Q: What does revTPSS give for Cu3Au-type TiIr3 (remark: doubtful: it includes the strain energy of another functional's geometry)?
A: The formation enthalpy is -0.73 eV atom⁻¹.

Q: What does PBEsol+DMFT give for neutral Ca on the Ni site (CaNi) in CaNi4Au8 in No. 12 (26-atom host supercell)?
A: The highest long-lived on-site d-electron moment in the paramagnetic (PM) phase is 0.300 μB and the largest instantaneous d-shell moment m_inst is 1.001 μB.

Q: What does r²SCAN give for FeNi12Sn3 in No. 123?
A: The incompressibility is 191 GPa.

Task: estimate the r²SCAN+DMFT at 600 K with a fixed double counting result for Ti3Mo in No. 71 (double counting: fixed, bands: r2scan, kelvin: 600).
Answer: proportion of states on the magnetic ions at the poorer edge of the DMFT band gap, defined as 0 if the gap is absent or set by a broad band 0.00 %

Q: What does r²SCAN+rVV10 give for AgPdSbSe3 in No. 19?
A: The shear elastic modulus is 12.1 GPa, the Young's modulus of elasticity is 32.8 GPa, the Poisson ratio (ν) is 0.35, the theoretical density is 6.71 g/cm^3, the K is 36.0 GPa and the universal anisotropy is 2.0.

Q: What does r²SCAN+rVV10 give for As6Se68S26 glass (at.%) (remark: a learned potential made the glass)?
A: The density (d) is 3.686 g/cm^3, the Young's modulus of elasticity is 10.625 GPa, the average atomic coordination is 2.053, the mean bond length ⟨d⟩ is 2.294 Å and the energy of formation ΔE_f is 0.085 eV atom⁻¹.

Q: What does TASK give for CrAu2Ni in No. 119?
A: The DOS within ~0.4 eV of E_F is 0.773 states/eV per atom, the spin polarization around the Fermi energy is -24.49 % and the largest single-site spin moment (m_max) is 3.876 μB.

Task: estimate the r²SCAN result for YIn(PO4)2 in No. 119.
Answer: gravimetric heat capacity at constant volume (298 K) 0.504 J/(g K)

Task: estimate the r²SCAN+rVV10 result for Ag2InGaTe4 in No. 121.
Answer: electron occupation of the 4d subshell per silver atom 9.9, occupied Ag 4d band centre relative to the VBM -4.06 eV, electron occupation of the 5s subshell per indium atom 1.1, occupied In 5s band centre relative to the VBM -6.31 eV, electron occupation of the 5p subshell per indium atom 1.7 and electron occupation of the 4s subshell per gallium atom 1.2

Q: What does r²SCAN give for AgAu4Sn in C2/m?
A: The average Bader volume of Ag is 16.0 Å3, the average Bader volume of Au is 19.3 Å3 and the average Bader volume of Sn is 17.1 Å3.

Q: What does r²SCAN+U give for YMnF5 in No. 15?
A: The average manganese spin moment with its induced spin polarisation included is 5 μB.

Task: estimate the r²SCAN result for zirconium tungstate in No. 31 (remark: without LO-TO splitting).
Answer: top zone-centre optical mode 1037 cm^-1
In experiments on ZrW2O8 (P213), the highest zone-centre phonon is 1030 cm⁻¹ (powder, 298 K, Raman).